r2SCAN run on Y3Cu4Sn4 in Immm, no. 71 finished: E_hull = 0.0 meV/atom, atomisation energy per atom = 4.29 eV atom⁻¹, total DOS at the Fermi energy = 0.19 per eV per atom, band value of the electronic specific heat coefficient = 5.1 mJ/(mol K²), mass per unit volume = 7.31 g/cm^3, ΔE_f with SOC = -0.568 eV atom⁻¹
r2SCAN run on Mg5Zn3 in P6_3/mcm, no. 193 finished: E_hull = 31 meV/atom, atomisation energy per atom = 1.68 eV atom⁻¹, total DOS at the Fermi energy = 0.25 per eV per atom, band value of the electronic specific heat coefficient = 4.64 mJ/(mol K²), mass per unit volume = 3.44 g/cm^3
r2SCAN run on beta-lutetium pyrosilicate (Lu2Si2O7) finished: orientation-averaged linear thermal expansion coefficient α_L(300 K) = 1.284 ×10⁻⁶ K⁻¹, Grüneisen constant γ at 300 K = 0.271, C_p at 300 K = 187.4 J/(mol K), absolute entropy at 298.15 K = 191.1 J/(mol K); vs experimental value: linear thermal expansion coefficient = 5.4 10⁻⁶/K (polycrystal, 295 to 1523 K, dilatometry up to 1250 °C)
PBEsol+DMFT run on Ta2V in I4/mmm, no. 139 finished: electronic heat capacity coefficient = 12.045 mJ/(mol K²)
r²SCAN, harmonic run on Ti6RhGa5 in Immm, no. 71 finished: r2SCAN phonon entropy S_ph(298 K) = 361 J/(mol K), maximum Γ-point phonon frequency ω_max (r²SCAN, no non-analytic term correction) = 284 1/cm, most negative vibrational frequency with the r2SCAN meta-GGA (0 if all frequencies are real) = 0 1/cm, min ω_opt(Γ) (r2SCAN, < 0 if imaginary) = 104 1/cm, mean phonon wavenumber at the r²SCAN level = 186 1/cm, zero-point energy (r2SCAN) = 34.6 meV/atom
PBEsol+DMFT run on Ti3ZnC in R-3m, no. 166 finished: electronic heat capacity coefficient = 9.675 mJ/(mol K²)
r2SCAN run on ScTi4Co5 in P4/mmm, no. 123 finished: E_hull = 2 meV/atom, atomisation energy per atom = 5.04 eV atom⁻¹, total DOS at the Fermi energy = 0.51 per eV per atom, band value of the electronic specific heat coefficient = 12.0 mJ/(mol K²), mass per unit volume = 6.40 g/cm^3
r2SCAN run on MgFe3C in R-3m, no. 166 finished: E_hull = 127 meV/atom, atomisation energy per atom = 4.54 eV atom⁻¹, total DOS at the Fermi energy = 0.32 per eV per atom, band value of the electronic specific heat coefficient = 3.75 mJ/(mol K²), mass per unit volume = 5.70 g/cm^3
r2SCAN run on velikite (Cu2HgSnS4) finished: volume V at T = 300 K = 21.56 Å³ per atom, theoretical density at a temperature of 300 K = 5.53 g/cm^3, static bulk modulus = 71 GPa, B(0 K) = 70 GPa, B(300 K) = 68 GPa, constant-pressure heat capacity at 300 K = 186.4 J/(mol K); vs experimental value: density = 5.66 g/cm³ (tetragonal, from X-ray cell)
r2SCAN run on Sc5Si2Se2 in Cmce, no. 64 finished: E_hull = 34 meV/atom, atomisation energy per atom = 5.09 eV atom⁻¹, total DOS at the Fermi energy = 0.57 per eV per atom, band value of the electronic specific heat coefficient = 12.15 mJ/(mol K²), mass per unit volume = 4.20 g/cm^3
r2SCAN run on La6CoZn2 in P-62m, no. 189 finished: E_hull = 53 meV/atom, atomisation energy per atom = 3.60 eV atom⁻¹, total DOS at the Fermi energy = 1.15 per eV per atom, band value of the electronic specific heat coefficient = 24.30 mJ/(mol K²), mass per unit volume = 6.67 g/cm^3
r2SCAN run on FeCoB2 in Pmn21 finished: E_hull = 34 meV/atom, atomisation energy per atom = 5.69 eV atom⁻¹, total DOS at the Fermi energy = 0.45 per eV per atom, band value of the electronic specific heat coefficient = 4.28 mJ/(mol K²), mass per unit volume = 7.23 g/cm^3